Calculated properties

- Sr$_{2}$MnN$_{2}$ (space group C2/m, no. 12): DFT (r2SCAN) largest spin moment within a sphere 2.04 μB
- Na$_{3}$CmV$_{2}$O$_{8}$ (space group P2$_{1}$/c, no. 14): DFT (r2SCAN) largest spin moment within a sphere 6.37 μB, best other order less best altermagnet -1.1 meV per magnetic atom
- VAsO$_{2}$ (space group C2/m, no. 12): r2SCAN+U largest spin moment within a sphere 1.54 μB
- HfMnB$_{4}$ (space group Cmmm, no. 65): DFT (r2SCAN) largest spin moment within a sphere 1.74 μB
- K3Mn2GeCl9 (space group P-3m1): r2SCAN+U+rVV10 largest spin moment within a sphere 4.43 μB
- Rb$_{3}$Ba$_{2}$NpTe$_{6}$ (space group C2/m, no. 12): r2SCAN+rVV10 largest spin moment within a sphere 3.20 μB
- MgNpBr6 (space group C2/m): r2SCAN+rVV10 largest spin moment within a sphere 2.96 μB
- Cs$_{2}$MoBr$_{4}$Cl$_{2}$ (space group C2/m, no. 12): r2SCAN+U+rVV10 largest spin moment within a sphere 1.48 μB
- V$_{4}$Cr$_{2}$C$_{3}$S$_{3}$ (space group C2/c, no. 15): DFT (r2SCAN) largest spin moment within a sphere 2.08 μB, best other order less best altermagnet -78 meV per magnetic atom
- Mn$_{2}$Au$_{8}$In (space group C2/m, no. 12): DFT (r2SCAN) largest spin moment within a sphere 4.27 μB
- FeGa$_{2}$Se$_{2}$S$_{2}$ (space group C2, no. 5): DFT (r2SCAN) largest spin moment within a sphere 3.29 μB
- ordered La$_{2}$Sn$_{0.5}$Ge$_{0.5}$ (space group P2$_{1}$/m, no. 11): DFT (r2SCAN) largest spin moment within a sphere 0.23 μB
- RbUOBr$_{4}$ (space group C2/m, no. 12): r2SCAN+rVV10 largest spin moment within a sphere 0.95 μB
- Sr3V2O6 (space group P-1): r2SCAN+U largest spin moment within a sphere 1.51 μB
- HfTiGa2 (space group I41md): DFT (r2SCAN) largest spin moment within a sphere 0.52 μB
- Cs2TcBr5Cl (space group I4mm): r2SCAN+rVV10 largest spin moment within a sphere 2.09 μB
- RbMnCl$_{2}$F (space group P4/mmm, no. 123): r2SCAN+U largest spin moment within a sphere 4.15 μB
- MgMnGa$_{2}$ (space group P4/mmm, no. 123): DFT (r2SCAN) largest spin moment within a sphere 3.62 μB
- Sc$_{4}$CoCu$_{2}$ (space group Cmmm, no. 65): DFT (r2SCAN) largest spin moment within a sphere 1.17 μB
- Sc3AgIn2 (space group P4/mmm): DFT (r2SCAN) largest spin moment within a sphere 0.36 μB
- Na3FeSiO4(BO3) (space group P21/m): r2SCAN+U largest spin moment within a sphere 3.58 μB
- ordered Hf$_{0.25}$Ti$_{0.75}$Mn$_{2}$ (space group P3m1, no. 156): DFT (r2SCAN) largest spin moment within a sphere 2.98 μB
- copper(II) metaphosphate (space group C2/c, no. 15): DFT (r2SCAN) largest spin moment within a sphere 0.76 μB, mean spin splitting in the top 1 eV of filled states 0.023 eV, mean spin splitting in the bottom 1 eV of empty states 0.003 eV
- MgCrON (space group P4/mmm, no. 123): DFT (r2SCAN) largest spin moment within a sphere 2.29 μB
- ZrNbCr (space group Imma, no. 74): DFT (r2SCAN) largest spin moment within a sphere 2.58 μB, best other order less best altermagnet -13 meV per magnetic atom
- BaFe$_{2}$Al$_{3}$ (space group Cmcm, no. 63): DFT (r2SCAN) largest spin moment within a sphere 2.59 μB, best other order less best altermagnet -351 meV per magnetic atom
- Fe$_{2}$Mo$_{3}$O$_{8}$ (space group Cmc2$_{1}$, no. 36): r2SCAN+U largest spin moment within a sphere 3.45 μB, mean spin splitting in the top 1 eV of filled states 0.004 eV, mean spin splitting in the bottom 1 eV of empty states 0.004 eV, best other order less best altermagnet 0.3 meV per magnetic atom; vs experiment: Fe2Mo3O8 (P63mc): ordered moment 4.6 μB (for Fe, 4.2 K, neutron powder diffraction)
- La$_{8}$CoCu$_{2}$ (space group C2/m, no. 12): DFT (r2SCAN) largest spin moment within a sphere 1.60 μB
- ZrCoCuAl (space group F$\bar{4}$3m, no. 216): DFT (r2SCAN) largest spin moment within a sphere 1.46 μB
- Mg$_{13}$Mn (space group C2/m, no. 12): DFT (r2SCAN) largest spin moment within a sphere 3.93 μB
- PtInF$_{6}$ (space group P$\bar{1}$, no. 2): DFT (r2SCAN) largest spin moment within a sphere 0.55 μB